{"formula": "SnS", "sg": "P212121", "case": "at 300 K", "xc": "r2SCAN+rVV10", "κ_ph [W m⁻¹ K⁻¹]": 1.4, "lattice thermal conductivity κ_l in the absence of isotopic disorder [W m⁻¹ K⁻¹]": 1.4, "lattice thermal conductivity at a grain size of 100 nm [W m⁻¹ K⁻¹]": 1.0, "phonon thermal diffusivity D_ph [mm²/s]": 0.87, "constant-volume heat capacity [MJ/(m³ K)]": 1.55, "heat-capacity-weighted anharmonic linewidth (% of frequency)": 2.8, "lab value": "SnS (Pnma): thermal conductivity 1.918 W/(m K) (polycrystal, 99% dense, 323 K, total conductivity from thermal diffusivity)"}
{"formula": "NiUO4", "sg": "Imma", "case": "at 300 K", "xc": "r2SCAN+U", "κ_ph [W m⁻¹ K⁻¹]": 6.8, "lattice thermal conductivity κ_l in the absence of isotopic disorder [W m⁻¹ K⁻¹]": 6.8, "lattice thermal conductivity at a grain size of 100 nm [W m⁻¹ K⁻¹]": 5.0, "phonon thermal diffusivity D_ph [mm²/s]": 2.5, "constant-volume heat capacity [MJ/(m³ K)]": 2.74, "heat-capacity-weighted anharmonic linewidth (% of frequency)": 3.2}
{"formula": "MgGaRhO₄ (magnesium gallium rhodium oxide)", "sg": "Imma, #74", "case": "temperature: 300 K", "xc": "r2SCAN meta-GGA", "phonon thermal conductivity along the a axis [W m⁻¹ K⁻¹]": 50, "lattice contribution to the b-axis thermal conductivity [W m⁻¹ K⁻¹]": 62, "c-axis phonon thermal conductivity k_ph [W m⁻¹ K⁻¹]": 44}
{"formula": "CoPtIrO₆ (cobalt platinum iridium oxide)", "sg": "P3̄1c, #163", "case": "temperature: 600 K", "xc": "r2SCAN+U", "phonon thermal conductivity along the a axis [W m⁻¹ K⁻¹]": 5.9, "lattice contribution to the b-axis thermal conductivity [W m⁻¹ K⁻¹]": 5.9, "c-axis phonon thermal conductivity k_ph [W m⁻¹ K⁻¹]": 3.0}
{"formula": "Rb₂CuVS₄ (rubidium copper vanadium sulfide)", "sg": "Fddd, #70", "case": "temperature: 300 K", "xc": "r2SCAN+rVV10", "κ_ph [W m⁻¹ K⁻¹]": 1.2, "lattice thermal conductivity κ_l in the absence of isotopic disorder [W m⁻¹ K⁻¹]": 1.2, "lattice thermal conductivity at a grain size of 100 nm [W m⁻¹ K⁻¹]": 1.1, "phonon thermal diffusivity D_ph [mm²/s]": 0.85, "constant-volume heat capacity [MJ/(m³ K)]": 1.45, "heat-capacity-weighted anharmonic linewidth (% of frequency)": 2.9}
{"formula": "InAlS3", "sg": "Cmc21", "case": "at 600 K", "xc": "r2SCAN+rVV10", "κ_ph [W m⁻¹ K⁻¹]": 1.7, "lattice thermal conductivity κ_l in the absence of isotopic disorder [W m⁻¹ K⁻¹]": 1.7, "lattice thermal conductivity at a grain size of 100 nm [W m⁻¹ K⁻¹]": 1.5, "phonon thermal diffusivity D_ph [mm²/s]": 0.90, "constant-volume heat capacity [MJ/(m³ K)]": 1.92, "heat-capacity-weighted anharmonic linewidth (% of frequency)": 6.9}
{"formula": "VO₂ (vanadium dioxide)", "sg": "P1̄, #2", "case": "temperature: 300 K", "xc": "r2SCAN+U", "κ_ph [W m⁻¹ K⁻¹]": 4.2, "lattice thermal conductivity κ_l in the absence of isotopic disorder [W m⁻¹ K⁻¹]": 4.2, "lattice thermal conductivity at a grain size of 100 nm [W m⁻¹ K⁻¹]": 3.4, "phonon thermal diffusivity D_ph [mm²/s]": 1.6, "constant-volume heat capacity [MJ/(m³ K)]": 2.71, "heat-capacity-weighted anharmonic linewidth (% of frequency)": 3.2, "lab value": "VO2 (P21/c): thermal conductivity 3.5 W/(m K) (polycrystal, 99% dense, 295 K, laser flash)"}
{"formula": "K2CaZrSe4", "sg": "P2/m", "case": "at 300 K", "xc": "r2SCAN+rVV10", "phonon thermal conductivity along the a axis [W m⁻¹ K⁻¹]": 2.8, "lattice contribution to the b-axis thermal conductivity [W m⁻¹ K⁻¹]": 3.7, "c-axis phonon thermal conductivity k_ph [W m⁻¹ K⁻¹]": 2.2}
{"formula": "Sr4ZrN4", "sg": "P-1", "case": "at 600 K", "xc": "r2SCAN meta-GGA", "κ_ph [W m⁻¹ K⁻¹]": 1.7, "lattice thermal conductivity κ_l in the absence of isotopic disorder [W m⁻¹ K⁻¹]": 1.7, "lattice thermal conductivity at a grain size of 100 nm [W m⁻¹ K⁻¹]": 1.4, "phonon thermal diffusivity D_ph [mm²/s]": 0.82, "constant-volume heat capacity [MJ/(m³ K)]": 2.01, "heat-capacity-weighted anharmonic linewidth (% of frequency)": 6.6}
{"formula": "Y₂MnO₄(AsO₄)", "sg": "I4̄m2, #119", "case": "temperature: 300 K", "xc": "r2SCAN+U", "κ_ph [W m⁻¹ K⁻¹]": 11, "lattice thermal conductivity κ_l in the absence of isotopic disorder [W m⁻¹ K⁻¹]": 11, "lattice thermal conductivity at a grain size of 100 nm [W m⁻¹ K⁻¹]": 7.0, "phonon thermal diffusivity D_ph [mm²/s]": 4.5, "constant-volume heat capacity [MJ/(m³ K)]": 2.35, "heat-capacity-weighted anharmonic linewidth (% of frequency)": 1.5}
{"formula": "Ca2GaRuO6", "sg": "P21/c", "case": "at 600 K", "xc": "r2SCAN meta-GGA", "phonon thermal conductivity along the a axis [W m⁻¹ K⁻¹]": 3.6, "lattice contribution to the b-axis thermal conductivity [W m⁻¹ K⁻¹]": 3.5, "c-axis phonon thermal conductivity k_ph [W m⁻¹ K⁻¹]": 3.9}
{"formula": "CuPt-ordered In₀.₅Ga₀.₅P", "sg": "R3m, #160", "case": "temperature: 300 K", "xc": "r2SCAN meta-GGA", "κ_ph [W m⁻¹ K⁻¹]": 45, "lattice thermal conductivity κ_l in the absence of isotopic disorder [W m⁻¹ K⁻¹]": 46, "lattice thermal conductivity at a grain size of 100 nm [W m⁻¹ K⁻¹]": 14, "phonon thermal diffusivity D_ph [mm²/s]": 28, "constant-volume heat capacity [MJ/(m³ K)]": 1.61, "heat-capacity-weighted anharmonic linewidth (% of frequency)": 0.49}
{"formula": "Li₆TeO₆ (lithium orthotellurate)", "sg": "R3̄, #148", "case": "temperature: 300 K", "xc": "r2SCAN meta-GGA", "phonon thermal conductivity along the a axis [W m⁻¹ K⁻¹]": 4.6, "lattice contribution to the b-axis thermal conductivity [W m⁻¹ K⁻¹]": 4.6, "c-axis phonon thermal conductivity k_ph [W m⁻¹ K⁻¹]": 3.9}
{"formula": "pyrite-type magnesium ditelluride", "sg": "Pa3̄, #205", "case": "temperature: 600 K", "xc": "r2SCAN+rVV10", "κ_ph [W m⁻¹ K⁻¹]": 1.9, "lattice thermal conductivity κ_l in the absence of isotopic disorder [W m⁻¹ K⁻¹]": 2.0, "lattice thermal conductivity at a grain size of 100 nm [W m⁻¹ K⁻¹]": 1.6, "phonon thermal diffusivity D_ph [mm²/s]": 1.4, "constant-volume heat capacity [MJ/(m³ K)]": 1.41, "heat-capacity-weighted anharmonic linewidth (% of frequency)": 4.7}
{"formula": "Ca₂SnVO₆ (calcium tin vanadium oxide)", "sg": "P2₁/c, #14", "case": "temperature: 300 K", "xc": "r2SCAN+U", "phonon thermal conductivity along the a axis [W m⁻¹ K⁻¹]": 6.0, "lattice contribution to the b-axis thermal conductivity [W m⁻¹ K⁻¹]": 5.7, "c-axis phonon thermal conductivity k_ph [W m⁻¹ K⁻¹]": 6.5}
{"formula": "LiDyO2", "sg": "Pnma", "case": "at 300 K", "xc": "r2SCAN meta-GGA", "phonon thermal conductivity along the a axis [W m⁻¹ K⁻¹]": 6.5, "lattice contribution to the b-axis thermal conductivity [W m⁻¹ K⁻¹]": 7.2, "c-axis phonon thermal conductivity k_ph [W m⁻¹ K⁻¹]": 4.7}
{"formula": "LaCrO₄(OH)", "sg": "P2₁/c, #14", "case": "temperature: 300 K", "xc": "r2SCAN meta-GGA", "c-axis phonon thermal conductivity k_ph [W m⁻¹ K⁻¹]": 1.6}
{"formula": "Ba₂FeUO₆ (barium iron uranium oxide)", "sg": "Fm3̄m, #225", "case": "temperature: 600 K", "xc": "r2SCAN+U", "κ_ph [W m⁻¹ K⁻¹]": 2.6, "lattice thermal conductivity κ_l in the absence of isotopic disorder [W m⁻¹ K⁻¹]": 2.6, "lattice thermal conductivity at a grain size of 100 nm [W m⁻¹ K⁻¹]": 2.4, "phonon thermal diffusivity D_ph [mm²/s]": 0.98, "constant-volume heat capacity [MJ/(m³ K)]": 2.69, "heat-capacity-weighted anharmonic linewidth (% of frequency)": 6.0}
{"formula": "6H-BaTcO₃", "sg": "P6₃/mmc, #194", "case": "temperature: 300 K", "xc": "r2SCAN meta-GGA", "κ_ph [W m⁻¹ K⁻¹]": 5.4, "lattice thermal conductivity κ_l in the absence of isotopic disorder [W m⁻¹ K⁻¹]": 5.5, "lattice thermal conductivity at a grain size of 100 nm [W m⁻¹ K⁻¹]": 3.7, "phonon thermal diffusivity D_ph [mm²/s]": 2.2, "constant-volume heat capacity [MJ/(m³ K)]": 2.47, "heat-capacity-weighted anharmonic linewidth (% of frequency)": 1.4}
{"formula": "Sr₃BiP (strontium bismuth phosphide)", "sg": "Pnma, #62", "case": "temperature: 300 K", "xc": "r2SCAN+rVV10", "phonon thermal conductivity along the a axis [W m⁻¹ K⁻¹]": 0.84, "lattice contribution to the b-axis thermal conductivity [W m⁻¹ K⁻¹]": 0.93, "c-axis phonon thermal conductivity k_ph [W m⁻¹ K⁻¹]": 0.75}
{"formula": "CuMg₂InS₄ (copper magnesium indium sulfide)", "sg": "I4̄2m, #121", "case": "temperature: 300 K", "xc": "r2SCAN meta-GGA", "κ_ph [W m⁻¹ K⁻¹]": 8.2, "lattice thermal conductivity κ_l in the absence of isotopic disorder [W m⁻¹ K⁻¹]": 8.3, "lattice thermal conductivity at a grain size of 100 nm [W m⁻¹ K⁻¹]": 4.0, "phonon thermal diffusivity D_ph [mm²/s]": 4.9, "constant-volume heat capacity [MJ/(m³ K)]": 1.69, "heat-capacity-weighted anharmonic linewidth (% of frequency)": 2.4}
{"formula": "Li14P2O3N6", "sg": "P-3", "case": "at 300 K", "xc": "r2SCAN meta-GGA", "κ_ph [W m⁻¹ K⁻¹]": 7.3, "lattice thermal conductivity κ_l in the absence of isotopic disorder [W m⁻¹ K⁻¹]": 7.3, "lattice thermal conductivity at a grain size of 100 nm [W m⁻¹ K⁻¹]": 5.5, "phonon thermal diffusivity D_ph [mm²/s]": 2.3, "constant-volume heat capacity [MJ/(m³ K)]": 3.12, "heat-capacity-weighted anharmonic linewidth (% of frequency)": 2.1}
{"formula": "CaAsP₂", "sg": "P1̄, #2", "case": "temperature: 600 K", "xc": "r2SCAN meta-GGA", "κ_ph [W m⁻¹ K⁻¹]": 2.0, "lattice thermal conductivity κ_l in the absence of isotopic disorder [W m⁻¹ K⁻¹]": 2.0, "lattice thermal conductivity at a grain size of 100 nm [W m⁻¹ K⁻¹]": 1.6, "phonon thermal diffusivity D_ph [mm²/s]": 1.1, "constant-volume heat capacity [MJ/(m³ K)]": 1.89, "heat-capacity-weighted anharmonic linewidth (% of frequency)": 3.2}
{"formula": "Li₂NiO₂ (lithium nickel oxide)", "sg": "Immm, #71", "case": "temperature: 300 K", "xc": "r2SCAN+U", "κ_ph [W m⁻¹ K⁻¹]": 35, "lattice thermal conductivity κ_l in the absence of isotopic disorder [W m⁻¹ K⁻¹]": 37, "lattice thermal conductivity at a grain size of 100 nm [W m⁻¹ K⁻¹]": 20, "phonon thermal diffusivity D_ph [mm²/s]": 11, "constant-volume heat capacity [MJ/(m³ K)]": 3.20, "heat-capacity-weighted anharmonic linewidth (% of frequency)": 1.2}